Computed values

formula; symmetry; case; experimental value; theory; remark; result
K3NaMg4Sb4; I4mm; -; -; DFT-PBEsol; doubtful; "mean clamped-ion dielectric constant 8.193; directionally averaged long-wavelength refractive index 2.862"
Eu3V2O7; I4/mmm; -; -; DFT-r2SCAN; -; "largest local moment 6.62 μ_B; volume magnetization μ_0M 1.83 T"
ordered Ga0.5Al0.5N; R-3m; +0.8% uniaxial strain parallel to [0001]; -; DFT-PBE; -; calculated min. direct gap 2.579 eV
NaTiO(BO3); Pnma; -; -; DFT-HSE06; -; calculated E_g^dir 4.44 eV
elemental lithium; Im-3m; -; plasma energy 6.4 eV (by fitting optical data); DFT-PBEsol; -; "electronic DOS in a window of about ±0.2 eV centered on the Fermi energy 0.482 states/eV per atom; Fermi-surface average of v_F 8.351 10⁵ m/s; Drude plasma energy ħω_p averaged over directions 6.709 eV; ρ × λ (directional average) 9.450 10⁻¹⁶ Ω m²"
Pd2P3S; P-1; -; -; DFT-r2SCAN; -; magnetic moment 0.00 μB/atom
LiPb2InS4; C2/m; -; -; PBEsol, harmonic; -; "lowest Γ-point optical phonon frequency (PBEsol, negative if imaginary) 51 cm^-1; highest Γ-point phonon frequency without LO-TO splitting (PBEsol) 257 cm^-1; lowest cell-doubling zone-boundary phonon frequency from PBEsol (imaginary frequencies given as negative) 29 cm^-1; GGA-PBEsol frequency of the leading phonon instability (negative, 0 if absent) 0 cm^-1; maximum lattice vibrational frequency at the PBEsol level 280 cm^-1; average phonon wavenumber in GGA-PBEsol 146 cm^-1"
Ca4Ga2N3H; P4mm; -; -; r2SCAN+rVV10, for the best-conducting or the mean polarisation; -; energy ħω_pl of the lowest plasma resonance (highest-conductivity or mean polarisation) 11.78 eV
CsPd3HgO2; R-3m; -; -; DFT-r2SCAN; -; "theoretical density 6.57 g cm⁻³; decomposition energy (negative if stable) 122 meV atom⁻¹; cohesive energy per atom 3.29 eV atom⁻¹; D(E_F) 0.28 per eV per atom"
KNaSe3; Cmc21; -; -; r2SCAN+rVV10; -; "theoretical density 3.67 g cm⁻³; decomposition energy (negative if stable) 17 meV atom⁻¹; cohesive energy per atom 2.89 eV atom⁻¹"
potassium metatantalate; Pm-3m; -; bulk modulus 235 GPa (cubic perovskite, adiabatic); PET-MAD-S 1.6 (machine-learned potential); -; incompressibility 182 GPa
LiGaSnF6; Cm; -; -; DFT-r2SCAN; -; volume 13.5 Å³ per atom